We ran r2SCAN meta-GGA on the Mössbauer signal from 99Ru nuclei in W3Ru3Pt2 (space group Pmmm, No. 47) and found that its mean isomer shift δ with respect to metallic ruthenium is -0.11 mm/s. We ran r2SCAN meta-GGA on Ag2Se (space group Pn-3m) and found that its mean atomic volume is 30.0 Å³ per atom. Experiment gives Ag2Se (P212121) a volume of 19.86 Å³/atom (290 K, diffraction). We ran r²SCAN with spin–orbit coupling on Hg3O2Cl2 (space group P21/c) (remark: The undoped crystal's own electrons and holes change the coefficient by 10 μV/K or more up to 10¹⁹ per cm³ at 600 K and up to 10²⁰ at 900 K, and the second set's often at heavier doping and lower temperature too. Those values, of which some even have their sign reversed, hang on the gap, and on giving electrons and holes the same relaxation time. r2SCAN usually makes a gap too narrow. HSE06 gives these bands a gap of 1.29 eV) and found that its intrinsic Seebeck coefficient at 300 K with DOS scattering is -872 μV/K, its intrinsic Seebeck coefficient at 600 K with DOS scattering is -433 μV/K and its intrinsic Seebeck coefficient at 900 K with DOS scattering is -286 μV/K. When CaSc2Te4 (space group P2/m, No. 10) is calculated with r²SCAN+rVV10, the incompressibility is 40 GPa. When Gd3InO6 (space group Cmc2_1, No. 36) is calculated with r2SCAN meta-GGA, the energy above hull (E_hull) is 45 meV/atom, the cohesive energy Ec is 6.36 eV per atom and the crystallographic density Dx is 7.87 g/cm³. When K3B6O10Br (space group R3m) is calculated with r2SCAN meta-GGA, the mean on-site interatomic force constant (IFC) for K is 44 N/m, the mean on-site interatomic force constant (IFC) for B is 593 N/m, the mean on-site interatomic force constant (IFC) for O is 439 N/m and the mean on-site interatomic force constant (IFC) for Br is 30 N/m. We ran r²SCAN+rVV10 and r²SCAN on ordered GeSe0.5S0.5 (space group R3m, No. 160) and found that its Frohlich constant for electrons is 0.380, its electron polaron binding energy is 12 meV, its polaron effective mass m*p (electron) is 0.36 m0, its Fröhlich electron-phonon coupling parameter for holes is 0.578, its hole polaron stabilization energy is 18 meV and its hole polaron effective mass is 0.58 m0. We ran r2SCAN meta-GGA on Ca6Al3Si8N18 (space group P1, No. 1) and found that its fully spin-polarised energy range at the top of the valence band is 0.07 eV and its E_CBM(opposite spin) − E_CBM is 3.09 eV.